Calculated properties

DFT-r2SCAN predicts that Pd4H3 (Pm-3m) has a V/N of 9.6 Å³/atom.
a Pourbaix diagram (r2SCAN+rVV10, with tabulated energies of ions and oxides) gives Ba$_3$Sn$_2$O$_5$(OH)$_4$ (C2, #5) (pH: 7) a Pourbaix decomposition energy at pH 7 and 1.23 V of 0.21 eV per atom, a proportion of atoms other than O and H forming aqueous or gaseous species at 1.23 V and pH 7 of 60 % and a PBR based on oxygen-containing solid products (pH 7, 1.23 V) of 0.3.
DFT-r2SCAN gives Zr$_3$Ru$_3$SiP$_2$ (P$\bar{6}$2m, #189) a net magnetic moment μ of 0.00 μ_B/atom.
r2SCAN+rVV10 gives CsSnBrCl$_2$ (P2$_1$/c, #14) an E$_{form}$ of -1.60 eV per atom.
DFT-r2SCAN gives TlYSn2S4 (R3m) a mass density of 5.24 g/cm³, a ΔE vs. competing phases of 60 meV/atom and an atomization energy per atom of 4.12 eV per atom.
r2SCAN+rVV10 gives MoSe$_2$O$_7$ (P1, #1) a wavenumber of the softest optical phonon of 86 cm^-1, a highest zone-centre vibrational frequency including the LO shift of 1015 cm^-1, a total hyperbolic bandwidth of 576 cm^-1 and an ω$_{min}$ of the polar optical modes of 86 cm^-1.
DFT-r2SCAN gives CoSc$_4$Cl$_5$ (C2/m, #12) an E$_{form}$ of -1.74 eV per atom.
DFT-HSE06 gives Cu4SiP8 (I41/a) a calculated E$_g$ of 1.98 eV.
HSE06+D3 gives KPbIF$_2$ (I4mm, #107) a V/N of 23.7 Å³/atom.
DD-RSH-CAM with spin-orbit coupling predicts that CaAg$_2$S$_2$ (P$\bar{3}$m1, #164) has a calculated E$_g$ of 2.23 eV.
HSEsol predicts that NaN3 (C2/m) has a calculated direct gap E$_g$,dir of 5.762 eV.
DFT-r2SCAN predicts that Ti$_3$CuC (Pm$\bar{3}$m, #221) has an E$_{form}$ of -0.43 eV per atom.